Calculated properties

At the PET-OMAD-S (machine-learned potential) level, Al3 Ba2 H3 Si3 Sr1 (No. 146) shows a coefficient of linear expansion at 300 K averaged over the three principal axes of 14.50 ppm/°C, a Grüneisen parameter at 300 K of 1.315, a heat capacity C_p at 300 K of 225.1 J/(mol K) and a 298.15 K entropy of 285.0 J/(mol K).
According to PET-OMAD-S (machine-learned potential), fcc Al has a coefficient of linear expansion at 300 K averaged over the three principal axes of 17.59 ppm/°C, a Grüneisen parameter at 300 K of 1.842, a heat capacity C_p at 300 K of 23.43 J/(mol K) and a 298.15 K entropy of 26.48 J/(mol K). Measurements on it find a linear thermal expansion coefficient of 23.8 10⁻⁶/K (fcc, 273 to 373 K), a Grüneisen parameter of 2.17 (fcc), a heat capacity of 24.2 J/(mol K) (293 K) and a standard entropy of 28.33 J/(mol K) (298.15 K).
At the DFT (PBEsol) level, cubic HgF2 shows a coefficient of linear expansion at 300 K averaged over the three principal axes of 21.57 ppm/°C, a Grüneisen parameter at 300 K of 2.470, a heat capacity C_p at 300 K of 72.45 J/(mol K) and a 298.15 K entropy of 100.23 J/(mol K).
At the PET-OMAD-S (machine-learned potential) level, NaCl-type KI shows a coefficient of linear expansion at 300 K averaged over the three principal axes of 38.96 ppm/°C, a Grüneisen parameter at 300 K of 1.452, a heat capacity C_p at 300 K of 51.86 J/(mol K) and a 298.15 K entropy of 109.84 J/(mol K). In experiments on it, the linear thermal expansion coefficient is 43 10⁻⁶/K (rock-salt), the Grüneisen parameter is 1.61 (3-layer polytype, from measured expansion and compressibility, Cv taken as 3R), the heat capacity is 52.93 J/(mol K) (298 K) and the standard entropy is 106.32 J/(mol K) (298.15 K).
At the PET-OMAD-S (machine-learned potential) level, CaCN2 (C2/m) shows a coefficient of linear expansion at 300 K averaged over the three principal axes of 8.883 ppm/°C, a Grüneisen parameter at 300 K of 0.880, a heat capacity C_p at 300 K of 69.32 J/(mol K) and a 298.15 K entropy of 72.52 J/(mol K). Measurements on CaCN2 (F5_1, R-3m) find a heat capacity of 83.2 J/(mol K) (298 K) and a standard entropy of 81.6 J/(mol K) (298 K).
According to DFT-LDA, I1 Na1 (No. 225) has a coefficient of linear expansion at 300 K averaged over the three principal axes of 36.38 ppm/°C, a Grüneisen parameter at 300 K of 1.732, a heat capacity C_p at 300 K of 51.56 J/(mol K) and a 298.15 K entropy of 93.98 J/(mol K). Experiment gives it a linear thermal expansion coefficient of 45.1 10⁻⁶/K (283 K), a Grüneisen parameter of 1.66 (NaCl structure, 298 K, thermodynamic), a heat capacity of 52.5 J/(mol K) (cubic, single crystal) and a standard entropy of 98.5 J/(mol K) (298 K).
At the DFT (PBEsol) level, AlB2-type VB2 shows a coefficient of linear expansion at 300 K averaged over the three principal axes of 5.382 ppm/°C, a Grüneisen parameter at 300 K of 1.466, a heat capacity C_p at 300 K of 45.60 J/(mol K) and a 298.15 K entropy of 30.69 J/(mol K). Experimentally, VB2 (P6/mmm) has a linear thermal expansion coefficient of 7.6 10⁻⁶/K, a heat capacity of 48.6 J/(mol K) (hexagonal) and a standard entropy of 30.12 J/(mol K) (298.15 K).
At the DFT (PBEsol) level, B1 PbTe (at 2 GPa) shows a coefficient of linear expansion at 300 K averaged over the three principal axes of 13.70 ppm/°C, a Grüneisen parameter at 300 K of 1.744, a heat capacity C_p at 300 K of 50.32 J/(mol K) and a 298.15 K entropy of 104.76 J/(mol K). In experiments on PbTe (Fm-3m) at ambient pressure, the linear thermal expansion coefficient is 19.91 10⁻⁶/K (300 K, neutron powder diffraction), the heat capacity is 50.7 J/(mol K) and the standard entropy is 110 J/(mol K) (298.15 K, evaluated compilation). In experiments on PbTe (rocksalt, Fm-3m) at ambient pressure, the Grüneisen parameter is 2.03 (X-ray diffraction).
According to DFT (PBE), rock-salt LiCl (No. 225) (at 5 GPa) has a coefficient of linear expansion at 300 K averaged over the three principal axes of 25.99 ppm/°C, a Grüneisen parameter at 300 K of 1.651, a heat capacity C_p at 300 K of 46.52 J/(mol K) and a 298.15 K entropy of 51.54 J/(mol K). Experimentally, LiCl (Fm-3m) at ambient pressure has a Grüneisen parameter of 1.82, a heat capacity of 48.39 J/(mol K) (298 K) and a standard entropy of 59 J/(mol K) (298 K). Experimentally, LiCl (cubic, Fm-3m) at ambient pressure has a linear thermal expansion coefficient of 44.76 10⁻⁶/K (X-ray lattice constants).
At the PET-OMAD-S (machine-learned potential) level, Mo1 Nb1 (No. 221) shows a coefficient of linear expansion at 300 K averaged over the three principal axes of 6.517 ppm/°C, a Grüneisen parameter at 300 K of 1.651, a heat capacity C_p at 300 K of 47.22 J/(mol K) and a 298.15 K entropy of 61.08 J/(mol K).
At the DFT (PBEsol) level, B2 N1 P1 (No. 8) shows a coefficient of linear expansion at 300 K averaged over the three principal axes of 3.419 ppm/°C, a Grüneisen parameter at 300 K of 0.931, a heat capacity C_p at 300 K of 52.16 J/(mol K) and a 298.15 K entropy of 31.204 J/(mol K).
According to PET-OMAD-S (machine-learned potential), rock-salt MgS (No. 225) (at 5 GPa) has a coefficient of linear expansion at 300 K averaged over the three principal axes of 7.872 ppm/°C, a Grüneisen parameter at 300 K of 1.078, a heat capacity C_p at 300 K of 44.50 J/(mol K) and a 298.15 K entropy of 47.00 J/(mol K). As measured, MgS (Fm-3m) at ambient pressure has a heat capacity of 45.6 J/(mol K) (298.15 K, evaluated compilation) and a standard entropy of 12.03 cal/(mol K) (298 K). As measured, MgS (cubic, Fm-3m) at ambient pressure has a linear thermal expansion coefficient of 14.6 10⁻⁶/K.
At the DFT (PBEsol) level, La4AsP3 (Pm-3m) shows a coefficient of linear expansion at 300 K averaged over the three principal axes of 9.244 ppm/°C, a Grüneisen parameter at 300 K of 1.462, a heat capacity C_p at 300 K of 191.68 J/(mol K) and a 298.15 K entropy of 276.64 J/(mol K).
According to PET-OMAD-S (machine-learned potential), MgO (Fm-3m) has a coefficient of linear expansion at 300 K averaged over the three principal axes of 10.96 ppm/°C, a Grüneisen parameter at 300 K of 1.607, a heat capacity C_p at 300 K of 37.92 J/(mol K) and a 298.15 K entropy of 27.76 J/(mol K). Measurements on it find a linear thermal expansion coefficient of 13.8 10⁻⁶/K (NaCl type), a Grüneisen parameter of 1.5 (293 K), a heat capacity of 37.2 J/(mol K) (300 K) and a standard entropy of 6.4 cal/(mol K) (298 K, low-temperature heat capacity).
At the DFT (PBEsol) level, A15 Mo3Si shows a coefficient of linear expansion at 300 K averaged over the three principal axes of 5.738 ppm/°C, a Grüneisen parameter at 300 K of 1.770, a heat capacity C_p at 300 K of 91.56 J/(mol K) and a 298.15 K entropy of 100.84 J/(mol K). Experimentally, it has a linear thermal expansion coefficient of 7.11 10⁻⁶/K (cubic), a heat capacity of 93.1 J/(mol K) (single crystal, 298 K) and a standard entropy of 25.4 cal/(mol K) (298 K).
According to DFT (PBEsol), zinc-blende InSb has a coefficient of linear expansion at 300 K averaged over the three principal axes of 5.369 ppm/°C, a Grüneisen parameter at 300 K of 0.593, a heat capacity C_p at 300 K of 48.50 J/(mol K) and a 298.15 K entropy of 88.84 J/(mol K). In the lab, InSb (F-43m) shows a linear thermal expansion coefficient of 4.9 10⁻⁶/K (zincblende, 300 K), a Grüneisen parameter of 0.5 (298 K), a heat capacity of 49.5 J/(mol K) (298.15 K) and a standard entropy of 86.2 J/(mol K) (298.15 K, evaluated compilation).